compound & symmetry & case & theory & remark & result & lab value \\
\hline
CsBaSb & P4/nmm & - & r2SCAN+rVV10 & - & E above hull 50 meV/atom; energy of cohesion 2.90 eV per atom; density 4.21 g/cm3; spin-orbit-corrected formation energy per atom -0.973 eV per atom & - \\
RhCs$_2$Br$_6$ & No. 225 & - & r2SCAN+rVV10 & - & electric field gradient V$_{zz}$ at Cs 1.33 ×10²¹ V/m²; EFG asymmetry parameter η at the Cs site 0.00; magnitude of the Cs quadrupole coupling constant 0.110 MHz; highest zero-field quadrupole resonance frequency of the Cs nuclei 0.024 MHz; electric field gradient V$_{zz}$ at Rh 15.5 ×10²¹ V/m²; EFG asymmetry parameter η at the Rh site 0.00 & - \\
PdBaP$_2$ & No. 38 & - & r2SCAN+rVV10 & - & bulk resistivity times mean free path along the axis where the product is largest 57.3 ×10⁻¹⁶ Ω m² & - \\
La$_2$CoMnO$_6$ (lanthanum cobalt manganite) & No. 12 & - & r2SCAN+U & - & total magnetic moment per atom 0.60 Bohr magnetons per atom & La2CoMnO6 (P21/c): saturation moment per atom 0.568 μB (powder, 5 K, vibrating-sample magnetometry at 5 T) \\
Ti3Rh4In & R-3m & - & r²SCAN & - & R(450 nm) 49 %; R(550 nm) 46 %; R(633 nm) 46 %; R(650 nm) 47 % & - \\
Li6AsS5At & P1 & - & r²SCAN & - & average Bader volume per Li atom 3.9 Å3; average Bader volume per As atom 13.9 Å3; average Bader volume per S atom 35.7 Å3; average Bader volume per At atom 58.2 Å3 & - \\
PdSrRbF$_6$ & No. 74 & - & r2SCAN shifted to the HSE06 gap & - & optical absorption edge at 1 μm⁻¹ (direct transitions only) 3.33 eV; computed E$_{onset}$ − E$_g$ 0.01 eV; optical absorption edge at 10 μm⁻¹ (direct transitions only) 3.34 eV; linear absorption coefficient (direct transitions, 589 nm) 0.00 per μm; photovoltaic efficiency limit of a 0.5 μm film from direct optical transitions 2.0 % & - \\
AuU$_2$Sb$_4$ & No. 115 & - & r2SCAN+rVV10 & - & 6d orbital population per U atom (occupied states) 2.7; 5f orbital population per U atom (occupied states) 3.0; DOS-weighted average of E − E$_F$ over occupied U 5f states -0.70 eV; 5d orbital population per Au atom (occupied states) 9.5; DOS-weighted average of E − E$_F$ over occupied Au 5d states -5.38 eV; 5s orbital population per Sb atom (occupied states) 1.5 & - \\
CuNiBa$_6$ & No. 163 & - & PET-OMat-S (machine-learned potential) & - & wavenumber of the lowest-lying optical phonon at the Brillouin zone centre (negative if imaginary) 23.69 cm⁻¹ & - \\
β′-molybdenum trioxide & - & - & r²SCAN & - & main Raman peak position 859 cm⁻¹; percentage contribution of the strongest mode to the total integrated Raman intensity 38; absolute Raman efficiency of the dominant peak 5100 ×10⁻⁹ per cm per sr; Raman efficiency (total) 13000 ×10⁻⁹ per cm per sr; mean optical dielectric constant 5.48 & MoO3 (Pnma): electronic permittivity 5.31 \\
FeLa$_6$Ge$_2$ & No. 189 & - & r²SCAN & - & average volume per atom 28.8 A^3/atom & - \\
Pd$_4$Mg$_9$Sc$_{11}$ & No. 65 & - & r²SCAN & - & scandium 3d density of states at the Fermi energy per eV per scandium atom 1.36; palladium 4d density of states at the Fermi energy per eV per palladium atom 0.086 & - \\
BaZnO$_2$ (barium zincate) & No. 63 & (010) surface, top layer O, then Ba & r²SCAN & - & specific surface energy 0.91 J/m2 & - \\
Rb$_2$N$_3$I & No. 127 & holes & HSE06 with spin–orbit coupling & - & thermoelectric power at 600 K and a carrier density of 1e+18 cm⁻³ 759 μV/K; thermoelectric power at 600 K and a carrier density of 1e+19 cm⁻³ 561 μV/K; thermoelectric power at 600 K and a carrier density of 1e+20 cm⁻³ 365 μV/K; thermoelectric power at 600 K and a carrier density of 1e+21 cm⁻³ 177 μV/K & - \\
Ga$_2$S$_3$ (gallium(III) sulfide) & No. 8 & - & HSE06 & - & electronic part of the relative permittivity (ε$_{el}$) 4.74; index of refraction 2.18; linear birefringence 0.123; normal-incidence reflectivity from ε$_∞$ 0.137; electronic polarizability 15.5 Å³ per formula unit & Ga2S3 (β, monoclinic, Cc): size of the birefringence 0.0239 (single crystal); Ga2S3 (γ, F-43m): electronic permittivity 5.8 (298 K, infrared reflectivity) \\
Cs3Tb2DyS6 & C2/m & Tb on Dy's site, in the growth that favours it most & r2SCAN+rVV10 with HSE06 band edges & - & formation energy at the VBM for charge state +2 0.30 eV; formation energy at the VBM for charge state +1 -0.04 eV; formation energy at the VBM for charge state 0 -0.01 eV & - \\
In$_2$TlMg$_3$La$_3$ & No. 189 & - & r²SCAN & - & Re(ε) at 633 nm -6.2; imaginary part of the dielectric constant at a wavelength of 633 nm 30 & - \\
PdRhSrGe$_2$ & No. 129 & - & r²SCAN & - & single-crystal elastic constant C11 162 GPa; single-crystal elastic constant C12 73.4 GPa; single-crystal elastic constant C13 78.4 GPa; single-crystal elastic constant C33 137 GPa; single-crystal elastic constant C44 49.6 GPa; single-crystal elastic constant C66 54.4 GPa & - \\
Mn$_2$YC$_2$ & No. 70 & - & r²SCAN & - & yttrium 4d density of states at the Fermi energy per eV per yttrium atom 0.32; manganese 3d density of states at the Fermi energy per eV per manganese atom 0.69; carbon 2p density of states at the Fermi energy per eV per carbon atom 0.10 & - \\
C$_3$H$_9$Cl$_3$GaOP & No. 9 & - & r2SCAN+rVV10 & - & single-crystal elastic constant C44 5.9 GPa; single-crystal elastic constant C55 10.7 GPa; single-crystal elastic constant C66 2.7 GPa; single-crystal elastic constant C15 -4.0 GPa; single-crystal elastic constant C25 2.2 GPa; single-crystal elastic constant C35 -4.6 GPa & - \\
calcium titanate-type magnesium aluminate & - & lithium atom occupying a magnesium lattice site (LiMg), under the most favorable growth conditions for the defect & r2SCAN with HSE06 band edges & further charges may be stable & formation energy at the VBM for charge state +1 2.07 eV; formation energy at the VBM for charge state 0 1.54 eV; formation energy at the VBM for charge state -1 3.16 eV & - \\
cubic perovskite lanthanum chromite & - & - & r2SCAN+U & - & average volume per atom 11.6 A^3/atom & volume 11.86 Å³/atom (diffraction) \\
NiCoPt$_{10}$ & No. 10 & - & PBEsol+DMFT & not the ground state & largest long-lived d-shell local moment in the paramagnetic state 1.881 μB; max. instantaneous d moment 2.017 μB & - \\
IrLa$_2$Ba & No. 166 & +1% equibiaxial strain in (0001), other strain components zero & PBEsol & - & density of states within about 0.2 eV of the Fermi energy 0.906 states/eV per atom; average band velocity magnitude at E$_F$ 2.949 10⁵ m/s; E$_{strained}$ − E$_{unstrained}$ 1.705 meV/atom; average in-plane stress (tensile positive) 0.662 GPa & - \\